With r2SCAN+rVV10, we obtain for C$_{12}$H$_{36}$Cl$_{3}$CrO$_{6}$S$_{6}$ (#148) a volume of 10.2 Å³ per atom.
With r2SCAN+rVV10 with HSE06 band edges, we obtain for lanthanum incorporated on the mercury sublattice in HgCd$_{3}$Cl$_{8}$ (#166) (in equilibrium with the phases into which the crystal would decompose) a formation energy with Fermi level in mid gap of 0.88 eV.
With DFT (r2SCAN), we obtain for ZnGeAsP (I212121) (at 600 K) a frequency below which heat is carried in 100 nm grains (50%) of 66 cm-1 and a frequency below which heat is carried in 100 nm grains (90%) of 141 cm-1.
Calculations on Sc$_{4}$OsCl$_{4}$ (#15) with DFT (r2SCAN) yield an energy above hull of 0.0 meV/atom, a cohesive energy of 4.97 eV/atom, a density of 4.30 g/cm³ and a formation energy with spin-orbit coupling of -1.702 eV/atom.
With DFT (r2SCAN), we obtain for Sc$_{4}$Pd$_{3}$Ga$_{16}$ (#123) a states at the Fermi level per eV per atom of its element (Sc 3d) of 0.37, a states at the Fermi level per eV per atom of its element (Pd 4d) of 0.13, a states at the Fermi level per eV per atom of its element (Ga 4s) of 0.072 and a states at the Fermi level per eV per atom of its element (Ga 4p) of 0.13.
With DFT (r2SCAN), we obtain for CoCr2SeS3 (Imm2) a mean phonon frequency (Co) of 183 cm-1, a mean phonon frequency (Cr) of 232 cm-1, a mean phonon frequency (Se) of 172 cm-1 and a mean phonon frequency (S) of 271 cm-1.
Calculations on AgInSnBr$_{6}$ (#102) with r2SCAN+rVV10 yield an energy above hull of 50 meV/atom, a cohesive energy of 2.79 eV/atom, a density of 4.86 g/cm³ and a formation energy with spin-orbit coupling of -0.765 eV/atom.
With r2SCAN+rVV10, we obtain for C$_{12}$H$_{16}$CuN$_{2}$O$_{8}$ (#2) a formation energy of -0.52 eV per atom.
With DFT (r2SCAN), we obtain for Sc$_{3}$RuGa$_{2}$AlGe$_{2}$ (#38) an electrons per atom (filled shells, Ga 4p) of 2.3, a band centre from the Fermi level (filled shells, Ga 4p) of -3.64 eV, an electrons per atom (filled shells, Al 3p) of 2.2, a band centre from the Fermi level (filled shells, Al 3p) of -3.75 eV, an electrons per atom (filled shells, Ge 4s) of 1.3 and a band centre from the Fermi level (filled shells, Ge 4s) of -9.19 eV.
With DFT-PBEsol, we obtain for the CoPdNi$_{2}$ (11$\bar{2}$0) surface (#187) (3.8 Å film) a work function of 4.67 eV.
With hybrid DFT (HSE06), we obtain for Nb$_{3}$WSe$_{8}$ (#8) a calculated band gap of 0.24 eV.
With DFT (r2SCAN), we obtain for La$_{2}$Th (#139) a states at Fermi level with spin-orbit coupling of 1.00 per eV per atom.
Calculations on silver incorporated on the silicon sublattice in chalcopyrite cadmium silicon arsenide (1 in 8) with OFR2 (remark: doubtful: it includes the strain energy of another functional's geometry) yield a substitution energy of 2.18 eV.
With MACE-MPA-0 (machine-learned potential), we obtain for MoIr$_{3}$Pt$_{2}$ (#12) (remark: without LO-TO splitting) a highest zone-center phonon frequency of 171 cm⁻¹.
Calculations on recoil-free γ-ray resonance absorption by tin-119 in RhSnBi (#216) with DFT (r2SCAN) yield an isomer shift against CaSnO3 or SnO2 (Sn) of 2.13 mm/s and a quadrupole splitting (Sn) of 0.00 mm/s.
Calculations on Rb$_{2}$Hg$_{3}$Sn$_{2}$S$_{8}$ (#14) with r2SCAN+rVV10 yield a mean Bader charge (Rb) of 0.84 e, a mean Bader charge (Hg) of 0.56 e, a mean Bader charge (Sn) of 1.59 e and a mean Bader charge (S) of -0.82 e.
With DFT-PBEsol, we obtain for Sr2HfZrP4 (P-1) a volume of 21.8 Å³ per atom.
With rev-vdW-DF2, we obtain for VMoSe$_{2}$Te$_{2}$ (#187) a calculated band gap of 0.00 eV.
Calculations on YIn (#123) with DFT (r2SCAN) yield a formation energy of -0.61 eV per atom.
With DFT (r2SCAN), we obtain for rhodium metal a mean linear thermal expansion (1000 K) of 9.5 ppm/K and a mean linear thermal expansion (1300 K) of 9.7 ppm/K.
Calculations on CrB-type YSi (Cmcm) with DFT (r2SCAN) yield a plasma energy of 3.8 eV, a root mean square Fermi speed of 0.50 ×10⁶ m/s, a states of both spins at Fermi level of 0.47 per eV per atom, an electron phonon coupling lambda of 0.26, a transport electron phonon coupling of 0.31 and a phonon energy below which half of the transport coupling lies of 20 meV.
Calculations on YPdCu$_{2}$Ga$_{4}$ (#166) with DFT (r2SCAN) yield an absorption of a small sphere in water (400 to 700 nm) of 14 μm²/μm³ and an absorption of a small sphere in water (700 to 1350 nm) of 6.7 μm²/μm³.
With DFT (r2SCAN), we obtain for TmTaO4 (P2/c) (at 300 K) a lattice thermal conductivity within one 100 nm grain (a) of 4.8 W/(m K), a lattice thermal conductivity within one 100 nm grain (b) of 3.2 W/(m K) and a lattice thermal conductivity within one 100 nm grain (c) of 5.0 W/(m K).
Calculations on Nb2SnC MAX phase (P63/mmc) with revPBE+D3 yield an isotropic shear modulus of 96.3 GPa, an isotropic Young's modulus of 246 GPa, an isotropic Poisson's ratio of 0.278, an elastic constant C11 of 288 GPa, an elastic constant C12 of 108 GPa and an elastic constant C13 of 144 GPa. Experiment gives it a Young's modulus of 216 GPa.
With r2SCAN+U, we obtain for the ZnMnO$_{2}$ (11$\bar{2}$0) surface (#156) a surface energy of 1.08 J/m².
Calculations on Sn$_{6}$Ge (#15) with DFT (r2SCAN) yield a density of 5.57 g/cm³, an energy above competing phases of 18 meV/atom, a cohesive energy of 3.33 eV/atom and a states at Fermi level of 0.01 per eV per atom.
With r2SCAN+U, we obtain for Ag$_{2}$FeNpO$_{6}$ (#12) a field gradient Vzz (Ag) of -3.81 ×10²¹ V/m², a field gradient's asymmetry (Ag) of 0.34, a field gradient Vzz (Fe) of 0.48 ×10²¹ V/m² and a field gradient's asymmetry (Fe) of 0.66.
With rev-vdW-DF2, we obtain for AsO2 (Im-3m) a volume of 11.8 Å³ per atom. Experiment gives AsO2 (Pnma) a volume of 13.63 Å³/atom (diffraction).
Calculations on Sb2S3 (P-1) with r2SCAN+rVV10 and r2SCAN yield a strongest infrared line of 272 cm-1, a strongest infrared line's intensity of 581 km/mol, a total infrared intensity of 1664 km/mol and a highest polar longitudinal frequency of 351 cm-1.
With HSE12, we obtain for the Y$_{6}$CoCu$_{5}$ (001) surface (#71) (7.2 Å film) a calculated band gap of 0.00 eV.
With DFT-PBEsol, we obtain for CaLaAsTe (#160) an elastic constant C13 of 35.88 GPa, an elastic constant C33 of 77.66 GPa, an elastic constant C44 of 38.44 GPa, a Poisson's ratio (Hill average) of 0.251, a longitudinal speed of sound in a polycrystal of 4.198 km/s and a transverse speed of sound in a polycrystal of 2.422 km/s.
With HSE06+BSE, we obtain for moganite (silicon dioxide) (#15) a binding energy of the lowest direct exciton of 1.071 eV and a refractive index at 589 nm with excitons of 1.582. In experiments on SiO2 (amorphous, fused quartz), the refractive index is 1.46 (visible). In experiments on SiO2 (α-quartz, P3121), the exciton binding energy is 0.6 eV (single crystal, approximate, absorption edge minus first exciton peak).